Crystal; Symmetry; Case; Functional; Remark; Longitudinal speed of sound in a polycrystal [km/s]; Transverse speed of sound in a polycrystal [km/s]; Elastic Debye temperature [K]; lab value
LaYTl2TeS3; Pm, #6; -; DFT (PBEsol); -; 3.015; 1.714; 184.8; -
Co6Al5Si; Cmmm, #65; -; DFT (PBEsol); -; 7.001; 3.687; 550.6; -
MnNi7; Fm-3m, #225; -; MACE-MPA-0 (machine-learned potential); -; 6.134; 3.326; 494.4; -
AlGaTe5; I-4, #82; -; PBEsol+D3(BJ); -; 3.352; 2.014; 218.0; -
Nb4Rh4SbAs3; P-43m; -; DFT (PBEsol); -; 4.921; 1.668; 216.2; -
UAs (uranium monoarsenide); Pm-3m, #221; -; r2SCAN meta-GGA; doubtful; 3.646; 1.819; 216.5; -
Ru4Zr3Ge; Im-3m; -; DFT (PBEsol); -; 5.806; 3.046; 403.4; -
Rb2SeI6; Fm-3m, #225; -; PET-MAD-S 1.6 (machine-learned potential); -; 2.069; 1.153; 110.1; -
MgTiFe4; F-43m, #216; -; SevenNet-0 (machine-learned potential); -; 6.015; 3.154; 447.6; -
LaInSiGe; P3m1, #156; -; DFT (PBEsol); -; 4.176; 2.200; 255.3; -
Rh3Sn; Pm-3m, #221; -; SevenNet-0 (machine-learned potential); -; 4.839; 2.116; 284.6; -
TiIr3; R-3m; -; PET-OMAD-S (machine-learned potential); -; 5.404; 3.145; 430.4; -
CdSnSe2; P4/mmm, #123; -; r2SCAN meta-GGA; -; 3.909; 2.118; 240.6; -
SrCuZn2In; Imm2, #44; -; DFT (PBEsol); -; 3.705; 1.831; 223.6; -
MnCo2Si; Fm-3m, #225; same cell size and shape as MnRh2Si; SevenNet-0 (machine-learned potential); -; 5.161; 2.475; 348.0; unstrained MnCo2Si (Fm-3m): Debye temperature = 520 K (calorimetric, low-temperature specific heat)
Mg2IrO4; P2/m, #10; -; r2SCAN meta-GGA; -; 5.946; 3.266; 494.2; -